[r²SCAN+rVV10] Bi5In2O12 in C2/m: formation energy = -1.34 eV/atom
[r²SCAN+rVV10] YbAuSi in Imm2: formation energy = -0.83 eV/atom
[r2SCAN] Co2MnAl in P4/mmm: formation energy = -0.34 eV/atom [experiment: Co2MnAl (alloy, Pm-3m): formation enthalpy = -110.4 kJ/mol, or -0.2861 eV/atom (298 K, high-temperature direct synthesis calorimetry)]
[r2SCAN] Zr8C4N3 in C2/m: formation energy = -1.38 eV/atom
[r2SCAN] Sr2Pt3ZnSb4 in P-4m2: formation energy = -0.78 eV/atom
[r2SCAN] TaNb2Ir3 in P4/mmm: formation energy = -0.61 eV/atom
[r2SCAN] In2B2Al3As7 in R3m: formation energy = -0.16 eV/atom
[BEEF-vdW] Pb2ZnO3 in Immm: formation energy = -1.05 eV/atom
[r2SCAN] Co2AuCu in P4/mmm: formation energy = 0.16 eV/atom
[r2SCAN] La3CuN in Pnma: formation energy = -0.70 eV/atom
[mBEEF] HfZrAg in P4/nmm: formation energy = -0.06 eV/atom
[r2SCAN] GaSiO2 in P1: formation energy = -2.20 eV/atom
[r2SCAN] ordered Ni3Ge0.75Si0.25 in P4/mmm: formation energy = -0.29 eV/atom
[r²SCAN+rVV10] GeAsTe3 in P21/m: formation energy = 0.02 eV/atom
[r2SCAN] CrGeON in P4/mmm: formation energy = -0.46 eV/atom
[r2SCAN] ZrTi2Zn9 in R-3m: formation energy = -0.24 eV/atom
[r2SCAN] Ti4Ta2O13 in P2/m: formation energy = -3.22 eV/atom
[r²SCAN+U] EuCuP2O7 in P-1: formation energy = -2.55 eV/atom
[r²SCAN+U] Ba3CeU2O9 in P3m1: formation energy = -3.45 eV/atom
[HSEsol] Y4Mg3In14Sn3N24 in P3: formation energy = -0.40 eV/atom
[r²SCAN+rVV10] KLa2S3 in P6_3/mmc: formation energy = -2.27 eV/atom
[r²SCAN+U] CaCdUF8 in I-4m2: formation energy = -3.62 eV/atom
[r2SCAN] Sc0.75Dy0.25AlO3 in Pnma, random alloy: formation energy = -3.58 eV/atom
[r2SCAN] AgIF6 in Fm-3m: formation energy = -1.47 eV/atom